We ran DFT-PBEsol on TiMoN2 (No. 141) and found that its lowest zone-center optical phonon frequency (negative if imaginary) is -209.7 cm^-1. We ran DFT-PBEsol on Sc5Ru4Rh (No. 123) and found that its mean density of states in a window of roughly ±0.2 eV centred on E_F is 0.788 states/eV per atom. When Mg5NiZn4 (No. 123) is calculated with DFT-r2SCAN, the d_NN(Mg–Ni) is 2.66 Å and the d_NN(Mg–Zn) is 2.77 Å. When Mg on Cu's site in Cu2MgSnSe4 (I-4) (site 2c at 0 0.5 0.25, in the growth that favours it most) is calculated with r2SCAN with HSE06 band edges, the E_form at the VBM (q = +1) is -0.25 eV and the E_form at the VBM (q = 0) is 0.71 eV. We ran r2SCAN+U on Zn2FeWO6 (P21/c) and found that its total magnetic moment per atom is 0.00 μB per atom. When Ag3Au4 (No. 71) is calculated with DFT-r2SCAN, the density of states at the Fermi energy including spin-orbit interaction is 0.26 per eV per atom. When F-43m BAs(110) on Amm2 BaTiO3(100), fit 3 is calculated with r2SCAN+rVV10 with HSE06 band edges, the hole barrier from BAs into BaTiO3 is 2.70 eV and the electron barrier from BaTiO3 into BAs is 0.938 eV. We ran DFT-HSE06 on the (101) facet of CuAlSeS (No. 24) (top layer Cu, then Se, from the bulk band edges) and found that its surface EA is 3.33 eV. When neutral interstitial As (As_i) in Y8As4PSe3 (No. 166) (32 atoms per supercell) is calculated with DFT-HSE06, the mean density of states in a window of roughly ±0.4 eV centred on E_F is 0.225 states/eV per atom. When FeTi4S8 (No. 12) is calculated with DFT-r2SCAN, the Fe-site V_zz is 5.75 ×10²¹ V/m² and the EFG asymmetry parameter η at the Fe site is 0.76. We ran DFT-r2SCAN on the (111) facet of ordered Mg2.5Zn0.5Ga (No. 140) and found that its work function is 3.85 eV. We ran DFT-r2SCAN on Na2AgHgF8 (No. 2) and found that its E above hull is 17 meV per atom, its E_coh per atom is 2.92 eV atom⁻¹, its density ρ is 5.11 g/cc and its formation energy with SOC is -1.887 eV atom⁻¹. When Ni6O7 (P-1) is calculated with r2SCAN+U, the E_f is -1.10 eV atom⁻¹. We ran DFT-r2SCAN on Ba3Ru2O7 (No. 139) and found that its compression modulus is 135 GPa. When Cu3FeTa3O12 (No. 148) is calculated with r2SCAN+U, the E_f is -2.24 eV atom⁻¹. When P4_2/mnm MoO2(100) deposited on P-4m2 HgCdTe2(100) [zincblende (110)] is calculated with r2SCAN+rVV10, the minimum distance across the interface d_min is 3.12 Å and the dipole potential step across the interface is 0.96 eV. When C2/c LaNbO4(010) deposited on R-3m RbLaO2(10-14) is calculated with r2SCAN+rVV10, the interface separation energy is 0.97 J/m^2, the minimum distance across the interface d_min is 2.37 Å and the dipole potential step across the interface is 2.17 eV. When YNiSi (No. 109) is calculated with DFT-r2SCAN, the E_f is -0.84 eV atom⁻¹. In the lab, N2 (Pa-3) shows an optical gap of 8.5 eV (film, 6 K, VUV absorption). We ran DD-r2SCANH on α-nitrogen (N) (applied [001]–[110] shear of +0.75%) and found that its computed band gap is 14.48 eV. We ran r2SCAN+rVV10 on Sr2BiInO6 (No. 14) and found that its density ρ is 7.01 g/cc, its energy above the lowest-energy combination of other phases is -30 meV per atom and its E_coh per atom is 4.82 eV atom⁻¹. When YMgRhAu (No. 216) is calculated with DFT-r2SCAN, the D(E_F) is 0.58 per eV per atom. We ran DFT-r2SCAN on BaLaZrN3 (P21/m) (at 600 K) and found that its lattice thermal conductivity κ_L of an individual 100 nm crystallite along the a axis is 2.0 W/m-K, its lattice thermal conductivity along the b axis within a single 100 nm grain is 2.2 W/m-K and its c-axis κ_ph within one 100 nm crystallite is 1.8 W/m-K. When the (010) facet of NaTa3N5 (No. 63) is calculated with DFT-r2SCAN, the work function is 2.04 eV. When Au5Zn3 (No. 65) is calculated with DFT-r2SCAN (remark: metallic, and in good metals electrons carry most of the heat), the B/G is 5.32, the longitudinal sound velocity is 3.37 km s⁻¹, the shear wave velocity is 1.31 km s⁻¹, the v_m is 1.48 km s⁻¹, the Debye characteristic temperature is 174 K and the minimum lattice thermal conductivity κ_min is 0.52 W/m-K.